Reported measurements

B12P2 (rhombohedral, R-3m, hexagonal axes, 42 atoms per cell) was studied experimentally, and its unit cell volume equals 367.9 Å³.

As measured, TbNi2Si2 (I4/mmm, 10 atoms per cell, polycrystal, neutron powder diffraction) is found to have a unit cell volume of 149 Å³.

C4H5O2NF2 (P21/c, Z = 4, 293 K, diffraction) was studied experimentally, and its unit cell volume equals 531.7 Å³.

K2TeOF4 (Cmcm, Z = 4, diffraction) was studied experimentally, and its unit cell volume equals 574.3 Å³.